Calculated properties

| Formula | Space group | System | Method | Remark | Result | experiment |
|---|---|---|---|---|---|---|
| EuYPb6 | P4/mmm, tetragonal | - | r²SCAN | - | magnitude of the Eu spin magnetic moment with spin-orbit coupling 6.86 μB | - |
| magnesium selenite (MgSeO3) | Pnma, orthorhombic | at 600 kelvin | r²SCAN | - | frequency at which the normalised accumulated lattice thermal conductivity reaches 50% 83 cm-1; frequency at which the normalised accumulated lattice thermal conductivity reaches 90% 243 cm-1 | - |
| Cu2Sb on SiGe(110) | - | - | r2SCAN with HSE06 band edges | this method failed its lab check | E_c − E_F at the interface 0.79 eV; E_F − E_v at the interface 0.25 eV | - |
| Heusler Ni2TiGa | Fm-3m, cubic | - | r2SCAN-L | - | cell parameter a 5.864 Å | a = 5.88 Å (diffraction) |
| Cs6U5O12(AsO4)4 | P-1 | - | r2SCAN + SOC | - | valence-band spin splitting Δ_v 0.00 meV; VB spin-splitting coefficient α 0.00 eV Å; CB spin splitting 0.00 meV; k-linear conduction-band spin-splitting coefficient 0.00 eV Å | - |
| ZrAu2Zn | Pmmn, orthorhombic | - | r²SCAN | - | atomic volume 17.8 Å³ per atom | - |
| IrPtSn4 | P4/mmm, tetragonal | - | r²SCAN | metallic, and in good metals electrons carry most of the heat | electronic part of the thermal conductivity at 300 K derived from the electrical resistivity via the W–F law 72 W m-1 K-1; B/G 3.00; compressional wave velocity 3.98 km s⁻¹; shear sound velocity 1.91 km s⁻¹; mean acoustic wave velocity 2.15 km s⁻¹; θ_D 229 K; minimum lattice thermal conductivity 0.55 W m-1 K-1 | - |
| Se2S | C2, monoclinic | temperature: 600, bands: hse06, carriers: holes, doping: 19 | strained cells' levels (r2SCAN, without spin-orbit coupling) | - | DP constant for holes 1.9 eV | - |
| Y2NbPt9 | P4/mmm, tetragonal | - | r²SCAN | - | average QTAIM atomic volume of Y 12.2 Å³; average QTAIM atomic volume of Nb 11.6 Å³; average QTAIM atomic volume of Pt 18.2 Å³ | - |
| HgTiO3 | R-3c | electrons | HSE06 + SOC | - | maximum S²σ/τ at 300 K 3.0 ×10¹⁰ W/(m K² s); maximum S²σ/τ at 600 K 11 ×10¹⁰ W/(m K² s); maximum S²σ/τ at 900 K 29 ×10¹⁰ W/(m K² s) | - |
| Mg2Zn2S3Se | Cmm2 | - | HSE06 | - | atomic volume 22.1 Å³ per atom | - |
| TmCuS2 | Pnma, orthorhombic | - | r²SCAN | - | zz component of the Cu electric-field-gradient tensor in its principal axis system -3.15 ×10²¹ V/m²; η of the EFG at Cu 0.11; magnitude of C_Q(Cu) 16.7 MHz; highest-frequency Cu NQR line 8.39 MHz | - |
| Mg8In3Ga2 | Cmmm, orthorhombic | - | r²SCAN | - | density of states at the Fermi level 0.28 per eV per atom | - |
| La2Pd4AgAl3 | P-4m2, tetragonal | - | r²SCAN | - | mean atoms-in-molecules (AIM) charge on La 1.60 e; mean atoms-in-molecules (AIM) charge on Pd -1.71 e; mean atoms-in-molecules (AIM) charge on Ag -0.36 e; mean atoms-in-molecules (AIM) charge on Al 1.34 e | - |
| Cu2RhSe4(001) | P2/m, monoclinic | 17.1 Å slab | r2SCAN+D3(BJ)-ATM | - | surface energy σ 0.66 J m⁻² | - |
| Co(10-10)/monolayer WSi2N4 contact | - | - | r2SCAN+rVV10 | - | unrelaxed work of separation W_sep 0.567 J m⁻²; height of the monolayer above the substrate surface 2.553 Å; work function Φ of the contact 4.876 eV; ΔE_vac on adding the sheet -1.474 eV | - |